Computed values

DFT-r2SCAN run on rhombohedral MgSc2O4 [R3m] finished: average volume per atom = 12.1 A^3/atom
r2SCAN+rVV10 run on cubic ZrAu3Te4 [P-43m] finished: average volume per atom = 29.3 A^3/atom
DFT-r2SCAN run on MnPdGe2 [P31m] finished: average volume per atom = 17.2 A^3/atom
PET-MAD-S 1.6 (machine-learned potential) run on tetragonal Au3BaGe [P4/nmm] finished: average volume per atom = 23.6 A^3/atom
r2SCAN+rVV10 run on trigonal HgBiCsCl6 [P312] finished: average volume per atom = 35.4 A^3/atom
r2SCAN+U run on triclinic Co16Ca3LiO32 [P1] finished: average volume per atom = 11.4 A^3/atom
r2SCAN+U run on Cu3Cr4(PO4)6 [P-1] finished: average volume per atom = 10.7 A^3/atom; vs measured: volume = 10.67 Å³/atom (diffraction)
MACE-MPA-0 (machine-learned potential) run on orthorhombic NiPt2Pd3Fe2 [Pmm2] finished: average volume per atom = 14.2 A^3/atom
DFT-r2SCAN run on Fe0.25Cr0.75 [Im-3m], statistically disordered mixed crystal (remark: One of its two starts of the spins gave no result, and may have been far lower, so its energies are only upper limits) finished: average volume per atom = 12.7 A^3/atom
r2SCAN+rVV10 run on CeTh3O8 [R-3m] finished: average volume per atom = 14.2 A^3/atom
EAM (force field) run on tetragonal Pt8Co [I4/mmm] finished: average volume per atom = 14.6 A^3/atom
DFT (LDA) run on trigonal MgCaSrH6 [P3m1], 1 + 1 superlattice finished: average volume per atom = 10.5 A^3/atom
DFT-r2SCAN run on monoclinic Au8Mg2Sc [C2/m] finished: average volume per atom = 17.6 A^3/atom
r2SCAN+rVV10 run on Cs3Tl2Cl9 [R-3c] finished: average volume per atom = 30.3 A^3/atom; vs measured: volume = 30.89 Å³/atom (diffraction)
DFT-r2SCAN run on tetragonal InZr2Mg [I4/mmm] finished: average volume per atom = 21.9 A^3/atom
DFT-r2SCAN run on NiPt2Co [P4/mmm] finished: average volume per atom = 13.3 A^3/atom
r2SCAN+rVV10 run on cubic La4SeS3 [Pm-3m] finished: average volume per atom = 26.0 A^3/atom
r2SCAN+U run on Sr3V1.5Ti0.5O7 [I4/mmm], statistically disordered mixed crystal finished: average volume per atom = 12.7 A^3/atom
DFT-r2SCAN run on tetragonal GaCoFe4 [P4/mmm] finished: average volume per atom = 11.9 A^3/atom
DFT-r2SCAN run on orthorhombic SrEuO4B [Pnma] finished: average volume per atom = 14.2 A^3/atom
DFT-r2SCAN run on Cu2Mn3Te4 [Pbcn] finished: average volume per atom = 24.9 A^3/atom
DFT-r2SCAN run on SrCaZr2O6 [P4/mmm] finished: average volume per atom = 14.1 A^3/atom
DFT-r2SCAN run on orthorhombic NH4RbSO4 [Pnma] finished: average volume per atom = 11.2 A^3/atom
DFT-r2SCAN run on KCu6P2 [P4/mmm] finished: average volume per atom = 16.3 A^3/atom
HSEsol run on β-BeI2 finished: average volume per atom = 34.3 A^3/atom; vs measured: volume = 33.01 Å³/atom (diffraction)
DFT-PBEsol run on monoclinic SnInAg10 [C2/m], +3% biaxial strain in the (001) plane finished: average volume per atom = 17.7 A^3/atom
DFT-r2SCAN run on tetragonal Nb3Ru2O10 [P42/mnm] finished: average volume per atom = 11.3 A^3/atom
DFT-HSE06 run on tetragonal ZrSe [P4/nmm] finished: average volume per atom = 20.3 A^3/atom
DFT-HSE06 run on trigonal SnNiAuAg [P3m1] finished: average volume per atom = 17.7 A^3/atom
rigid-ion Morse (force field) run on pseudobrookite Ti2MgO5 finished: average volume per atom = 11.7 A^3/atom; vs measured: volume = 11.37 Å³/atom (diffraction)
r2SCAN+U run on tetragonal AlNiNaF6 [P42nm] finished: average volume per atom = 11.1 A^3/atom
DFT-r2SCAN run on monoclinic RhCr3As4 [P2/m] finished: average volume per atom = 16.6 A^3/atom